Computed values

DFT-r2SCAN predicts that hexagonal Mg$_3$IrCu$_2$In$_3$ [P$\bar{6}$2m] has an average Bader volume of Mg of 6.0 Å^3, an average Bader volume of Ir of 31.1 Å^3, an average Bader volume of Cu of 19.9 Å^3 and an average Bader volume of In of 24.2 Å^3.
DFT-PBEsol gives CaC2-type barium peroxide an ε$_s$ of 15.9. As measured, it has a static permittivity of 10.7 (C11, at 2 MHz).
MACE-MPA-0 (machine-learned potential) gives tetragonal TaVNi$_2$Al$_2$ [P$\bar{4}$m2] a lowest Γ-point phonon frequency excluding acoustic modes (imaginary reported as negative) of 127.6 cm^-1.
r2SCAN+rVV10 gives trigonal CsCaErBr$_6$ [P312] an in-plane (ab) hole effective mass of 4.3 mₑ and a m$_h$* along c of 11 mₑ.
r2SCAN+rVV10 predicts that triclinic CuInI$_3$Br [P1] has a calculated smallest direct gap of 1.55 eV and a bandgap calculated with spin–orbit coupling (SOC) of 1.43 eV.
DFT-r2SCAN predicts that orthorhombic Fe$_4$Co [Fmmm] has a bare intraband plasma frequency ħω_p of 6.42 eV, a minimum unscreened ħω_p over polarizations of 6.24 eV, a lowest plasmon energy of 7.07 eV, a −ε$_1$/ε$_2$ at 633 nm of 0.15, a solar absorptance at zero transmittance of 37 % and a daylight transmission at 10 nm thickness of 25 %.
DFT-r2SCAN predicts that Ba2Pt [P42/mnm] has a bare intraband plasma frequency ħω_p of 2.03 eV, a minimum unscreened ħω_p over polarizations of 1.97 eV, a lowest plasmon energy of 6.55 eV, a −ε$_1$/ε$_2$ at 633 nm of 0.56, a solar absorptance at zero transmittance of 54 % and a daylight transmission at 10 nm thickness of 58 %.
r2SCAN with HSE06 band edges predicts that As on Al's site in zinc-blende AlAs [F-43m] (in the growth that favours it most) has a formation energy at the VBM for charge state +2 of -0.20 eV, a formation energy at the VBM for charge state +1 of 0.35 eV, a formation energy at the VBM for charge state 0 of 1.43 eV, a formation energy at the VBM for charge state -1 of 3.68 eV and a formation energy at the VBM for charge state -2 of 6.00 eV.
DFT-PBEsol predicts that rhombohedral Ga$_2$Se$_3$ (gallium(III) selenide) [R$\bar{3}$] has a volume per atom of 21.8 Å³ per atom. When Ga2Se3 (Cc) is measured, the volume is 24.56 Å³/atom (diffraction).
r2SCAN+rVV10 gives hexagonal Cs$_4$Rb$_2$BiAs [P$\bar{6}$m2] an average QTAIM charge of Cs of 0.62 e, an average QTAIM charge of Rb of 0.66 e, an average QTAIM charge of Bi of -1.87 e and an average QTAIM charge of As of -1.92 e.
r2SCAN+rVV10 predicts that orthorhombic Ba$_2$Sn$_2$Bi [Cmmm] has a modulus of rigidity of 17.5 GPa, an E-modulus of 45.0 GPa, a Poisson ratio of 0.29, a density ρ of 6.62 g cm⁻³, a bulk modulus (K) of 34.5 GPa and a universal anisotropy index A^U of 1.6.
r2SCAN+rVV10 gives 1T-tin diselenide a calculated band gap of 0.90 eV. As measured, it has a band gap of 1.05 eV (approximate value).
DFT-r2SCAN predicts that YMn9Si2 [I41/amd] has an Y-4d N(E$_F$) per eV per Y atom of 0.80, a Mn-3d N(E$_F$) per eV per Mn atom of 0.58 and a Si-3p N(E$_F$) per eV per Si atom of 0.12.
rev-vdW-DF2 predicts that A15 trichromium silicide has a near-Fermi-level density of states (DOS, window half-width ≈ 0.4 eV) of 0.699 states/eV per atom.
DFT-r2SCAN predicts that rhombohedral ZnInPS [R3m] has a position of the strongest infrared absorption band of 206 cm^-1, an integrated intensity of the strongest infrared absorption band of 479 km/mol, a summed IR intensity ΣI_IR of 1352 km/mol and a wavenumber of the highest-lying longitudinal polar phonon of 366 cm^-1.
r2SCAN+D3(BJ) predicts that LiBiOSe [P4/nmm] (-2.25% biaxial strain in the (001) plane, other dimensions held) has a lowest Γ-point phonon frequency excluding acoustic modes (imaginary reported as negative) of 64.56 cm^-1, a one-third of the trace of the high-frequency dielectric tensor of 7.670, a n$_∞$ (orientational average) of 2.769 and an optical birefringence (extraordinary minus ordinary) of -0.278.
PET-OMAD-S (machine-learned potential) gives rhombohedral LaPd$_2$Al [R$\bar{3}$m] a lowest Γ-point phonon frequency excluding acoustic modes (imaginary reported as negative) of 78.00 cm^-1.
DFT-r2SCAN gives tetragonal pentavanadium trisilicide a bulk modulus K of 203 GPa.
DFT-r2SCAN predicts that CrAuAl2 [P-3m1] has a calculated band gap of 0.00 eV.
r2SCAN+rVV10 predicts that monoclinic C$_9$H$_{14}$Cl$_2$OTi [P2$_1$] has an abs(C$_Q$) for O of 11.0 MHz and a maximum oxygen nuclear quadrupole resonance (NQR) frequency of 3.01 MHz.
r2SCAN+U+rVV10 gives triclinic CoHfSnO$_6$ [P$\bar{1}$] a site magnetic moment (max.) of 1.00 Bohr magnetons, a saturation magnetic polarisation J$_s$ of 0.00 T and a FM stabilisation energy against the most favourable competing order of -13 meV per magnetic atom.
DFT-r2SCAN predicts that a (201)-oriented surface of monoclinic BiAsO$_3$ [Cc] has a surface energy σ of 0.47 J/m².
DFT-r2SCAN predicts that antiferroelectric sodium cyanide [Pmmn] has an elastic constant C$_{11}$ of 44.9 GPa, an elastic constant C$_{12}$ of 8.0 GPa, an elastic constant C$_{13}$ of 22.9 GPa, an elastic constant C$_{22}$ of 43.0 GPa, an elastic constant C$_{23}$ of 9.9 GPa and an elastic constant C$_{33}$ of 75.3 GPa.
r2SCAN and r2SCAN+rVV10 gives tetragonal CsAgCl$_2$ a high-frequency dielectric constant ε$_∞$ of 3.05, an ionic dielectric constant of 4.03, a RI of 1.75, a double refraction of 0.025, a sub-bandgap reflectance of 0.074 and an optical polarizability of 11.8 Å³ per formula unit.
MACE-MPA-0 (machine-learned potential) gives trigonal Lu$_3$Sb$_2$S [P$\bar{3}$m1] a shear modulus (VRH average) of 40.54 GPa, an E$_{VRH}$ of 102.1 GPa, a C11 of 115.5 GPa, a C12 of 36.32 GPa, a C13 of 55.02 GPa and a C33 of 112.8 GPa.
DFT-r2SCAN predicts that orthorhombic Hf$_3$Rh$_4$Cu [Pmmm] has a bulk resistivity times mean free path along the axis where the product is largest of 26.9 ×10⁻¹⁶ Ω m².
DFT-PBEsol gives tetragonal GeBi$_2$S$_4$ [I$\bar{4}$m2] a formation energy of -0.25 eV atom⁻¹.
DFT-r2SCAN gives rhombohedral Sc$_4$Ni$_2$RuGa [R$\bar{3}$m] a real part of the dielectric constant at a wavelength of 633 nm of 3.8 and an ε″(633 nm) of 10.
r2SCAN + spin-orbit coupling predicts that conduction electrons in PbFCl-type lead fluoroiodide has a highest power factor normalised by the relaxation time at room temperature with a Seebeck coefficient of magnitude no less than 100 microvolts per K of 2.9 ×10¹⁰ W/(m K² s) and a highest power factor normalised by the relaxation time at 600 K with a Seebeck coefficient of magnitude no less than 100 microvolts per K of 8.5 ×10¹⁰ W/(m K² s).
DFT-r2SCAN gives monoclinic Sr$_2$Pt$_2$Ag [C2/c] a density of electronic states at ε$_F$ of 0.31 per eV per atom.
DFT-r2SCAN predicts that Th2PaGa2P2 [R-3m] has a density ρ of 9.21 g cm⁻³, an energy relative to the most stable decomposition products of 46 meV per atom, an E$_{coh}$ of 5.57 eV atom⁻¹ and an electronic DOS g(E$_F$) of 0.80 per eV per atom.
r2SCAN+rVV10 gives tetragonal MgGeSb$_2$ [I$\bar{4}$2d] (absolute temperature 300 K) an upper cut-off frequency enclosing 50% of the integrated spectral thermal conductivity κ(ω) for 100 nm grains of 48 cm^-1 and an upper cut-off frequency enclosing 90% of the integrated spectral thermal conductivity κ(ω) for 100 nm grains of 92 cm^-1.